At the Boltzmann equation in r2SCAN+rVV10 level, MgHg2ZnSe4 (I-4) shows a share of the lattice thermal conductivity that is tunnelling between modes at 300 K by the Boltzmann equation in r2SCAN of 18.00 %, a ratio of the best direction's lattice thermal conductivity to the worst's at 300 K by the Boltzmann equation in r2SCAN of 1.15, a lattice thermal conductivity in its worst direction at 300 K by the Boltzmann equation in r2SCAN of 0.58 W/(m K), a mean width of the phonons, as a share of their frequency, at 300 K by the Boltzmann equation in r2SCAN of 5.70 % and a mean lattice thermal conductivity in r2SCAN with dispersion forces at 300 K of 0.60 W/(m K).
At the Boltzmann equation in r2SCAN level, defect-spinel Al2S3 shows a share of the lattice thermal conductivity that is tunnelling between modes at 300 K by the Boltzmann equation in r2SCAN of 10.06 %, a ratio of the best direction's lattice thermal conductivity to the worst's at 300 K by the Boltzmann equation in r2SCAN of 1.06, a lattice thermal conductivity in its worst direction at 300 K by the Boltzmann equation in r2SCAN of 5.83 W/(m K), a mean width of the phonons, as a share of their frequency, at 300 K by the Boltzmann equation in r2SCAN of 1.52 % and a mean lattice thermal conductivity in r2SCAN at 300 K of 6 W/(m K).
According to Boltzmann equation in r2SCAN, calcium-ferrite-type CaCo2O4 has a share of the lattice thermal conductivity that is tunnelling between modes at 300 K by the Boltzmann equation in r2SCAN of 1.51 %, a ratio of the best direction's lattice thermal conductivity to the worst's at 300 K by the Boltzmann equation in r2SCAN of 2.71, a lattice thermal conductivity in its worst direction at 300 K by the Boltzmann equation in r2SCAN of 18.25 W/(m K), a mean width of the phonons, as a share of their frequency, at 300 K by the Boltzmann equation in r2SCAN of 0.56 % and a mean lattice thermal conductivity in r2SCAN at 300 K of 29.0 W/(m K).
At the Boltzmann equation in r2SCAN level, Mg4ZnSe5 (R3m) shows a share of the lattice thermal conductivity that is tunnelling between modes at 300 K by the Boltzmann equation in r2SCAN of 0.92 %, a ratio of the best direction's lattice thermal conductivity to the worst's at 300 K by the Boltzmann equation in r2SCAN of 1.41, a lattice thermal conductivity in its worst direction at 300 K by the Boltzmann equation in r2SCAN of 11.01 W/(m K), a mean width of the phonons, as a share of their frequency, at 300 K by the Boltzmann equation in r2SCAN of 0.81 % and a mean lattice thermal conductivity at 300 K by the Boltzmann equation in r2SCAN of 14.02 W/(m K).
At the Boltzmann equation in r2SCAN level, half-Heusler HfNiSn (F-43m) shows a share of the lattice thermal conductivity that is tunnelling between modes at 300 K by the Boltzmann equation in r2SCAN of 0.41 %, a ratio of the best direction's lattice thermal conductivity to the worst's at 300 K by the Boltzmann equation in r2SCAN of 1.00, a lattice thermal conductivity in its worst direction at 300 K by the Boltzmann equation in r2SCAN of 19.05 W/(m K), a mean width of the phonons, as a share of their frequency, in r2SCAN at 300 K of 0.5 % and a mean lattice thermal conductivity at 300 K by the Boltzmann equation in r2SCAN of 19.05 W/(m K). When HfNiSn (F-43m) is measured, the thermal conductivity is 12 W/(m K) (300 K).